Calculated properties

Compound; Symmetry; Case; Theory; Result; experiment
Y2Ir3Si5; Ibam; -; DFT (r2SCAN); computed energy gap including spin-orbit interaction 0.00 eV; band gap 0 eV (a metal, no gap)
Ba3Al2P4; Pnma; -; r²SCAN+SOC; "intrinsic a-axis thermopower at 900 K -258 uV/K; thermoelectric power of the undoped crystal parallel to the b axis at 900 K -313 uV/K; thermoelectric power of the undoped crystal parallel to the c axis at 900 K 67 uV/K"; -
La2GeS5; Pbam; -; DFT (r2SCAN); resistivity–mean free path product along the worst axis 886 ×10⁻¹⁶ Ω m²; -
Co1 Mg5 O6; C2/m; -; hybrid DFT (HSE06); maximum absolute local magnetic moment on Co (atomic-sphere integration) 2.63 μB; -
Ca3 N6 Th2 Zr1; C2/m; -; DFT (r2SCAN); "density-of-states mass of conduction electrons 0.56 m_0; effective density of states for electrons at T = 300 K 1.1e+19 cm⁻³; energy offset of the second conduction band from the first 0.88 eV; hole effective mass m_h* 2.3 m_0; valence-band density-of-states effective mass 5.4 m_0; valence-band effective DOS at 300 K 3.1e+20 cm⁻³"; -
Ge3 Sn1; P-4m2; -; DFT (r2SCAN); bulk elastic modulus 61 GPa; -
As2 Ge4 Te7 (0001) surface; R-3m; Te-terminated, with As beneath; r²SCAN+rVV10; "cleavage energy E_cl 20.4 meV/Å^2; direction-averaged surface stress (tensile positive) 0.3 N/m"; -
Au3 Ga1 In4 Sr2; P-4m2; -; DFT (r2SCAN); density of states at the Fermi energy 0.42 per eV per atom; -
O11 Pb9 Ti1; P4; -; r²SCAN+rVV10; "average volume of lead atoms by Bader partitioning 24.1 Å³; average volume of titanium atoms by Bader partitioning 7.7 Å³; average volume of oxygen atoms by Bader partitioning 14.2 Å³"; -
Y3Ni2Al9; Immm; -; DFT (r2SCAN); "occupation n_4d per Y atom 2.3; barycentre of the filled part of the Y 4d band referenced to the Fermi energy -2.12 eV; occupation n_3d per Ni atom 8.9; barycentre of the filled part of the Ni 3d band referenced to the Fermi energy -2.06 eV; occupation n_3p per Al atom 2.3; barycentre of the filled part of the Al 3p band referenced to the Fermi energy -3.13 eV"; -
Al2 Fe1 Mn1; Pmm2; -; DFT (r2SCAN); total magnetic moment per atom 0.00 Bohr magnetons per atom; Al2 Fe1 Mn1 (alloy, Pm-3m): saturation moment per atom 0.4725 μB (5 K, vibrating sample magnetometry)
Mo1 Pd3; Pmmn; -; DFT (r2SCAN); "reflectivity (450 nm) 67 %; reflectivity (550 nm) 66 %; reflectivity (633 nm) 64 %; reflectivity (650 nm) 63 %"; -
Ba1 F4 Mn1; I41/amd; -; r²SCAN+U shifted to the HSE06 gap; "lowest photon energy with direct absorption coefficient α_dir ≥ 1 μm⁻¹ 6.25 eV; computed offset of the absorption onset above the band gap 1.11 eV; lowest photon energy with direct absorption coefficient α_dir ≥ 10 μm⁻¹ 8.54 eV; direct contribution to the absorption coefficient at 589 nm 0.00 per μm; photovoltaic efficiency limit of a 0.5 μm film from direct optical transitions 0.0 %"; -
Co1 O12 P3 Ti1 Zn1; R3c; -; r²SCAN+U; V/N 11.9 Å^3/atom; -
Cd2 Mg2 Se1 Te3; C2; Va_Se; hybrid DFT (HSE06); "(+2/0) charge transition level above the VBM 1.19 eV; (+2/0) charge transition level below the CBM 1.13 eV"; -
Pt1 Ta2 Te6; C2/m; -; r²SCAN+rVV10; "average Bader charge of Pt -0.43 e; average Bader charge of Ta 1.17 e; average Bader charge of Te -0.32 e"; -
Ge1 S1 Th1; I4/mmm; -; r²SCAN+rVV10; "mass density 8.37 g/cm^3; decomposition energy ΔE_d (compound minus competing phases) -103 meV per atom; cohesive energy E_c 6.11 eV atom⁻¹; DOS at the Fermi level 0.22 per eV per atom"; Ge1 S1 Th1 (tetragonal, P4/nmm): density 8.46 g/cm³ (powder, X-ray density)
Co2 Ti1 Zn1; Fm-3m; -; r²SCAN+SOC; m_orb(Co) for M ∥ c 0.040 μB; -
K1 O1 Tl1; C2/m; -; DFT (r2SCAN); "occupation n_2p per O atom 5.0; VBM-referenced center of mass of the occupied O 2p partial DOS -1.89 eV"; -
Sr2AuAl3; Fmmm; -; DFT (r2SCAN); "reflectivity (450 nm) 27 %; reflectivity (550 nm) 52 %; reflectivity (633 nm) 70 %; reflectivity (650 nm) 72 %"; -
C15 LaPt2 (111) surface; -; terminated by a half-occupied layer of Pt, with La beneath; DFT (r2SCAN); out-of-plane displacement of outer platinum atoms (positive away from the slab centre) -0.08 Å; -
Fe6 Pt1 Rh1; P4/mmm; -; DFT (r2SCAN); "occupation n_3d per Fe atom 6.7; barycentre of the filled part of the Fe 3d band referenced to the Fermi energy -2.98 eV; occupation n_4d per Rh atom 8.4; barycentre of the filled part of the Rh 4d band referenced to the Fermi energy -3.46 eV; occupation n_5d per Pt atom 9.0; barycentre of the filled part of the Pt 5d band referenced to the Fermi energy -4.60 eV"; -
CaAg10In2; Fmmm; -; DFT (r2SCAN); "average Bader charge of Ca 1.47 e; average Bader charge of Ag -0.19 e; average Bader charge of In 0.21 e"; -
H2 P1 S1 U2; P-3m1; -; DFT (r2SCAN); "barycentre of the filled part of the H 1s band referenced to the Fermi energy -4.57 eV; occupation n_3p per S atom 4.4; barycentre of the filled part of the S 3p band referenced to the Fermi energy -4.44 eV"; -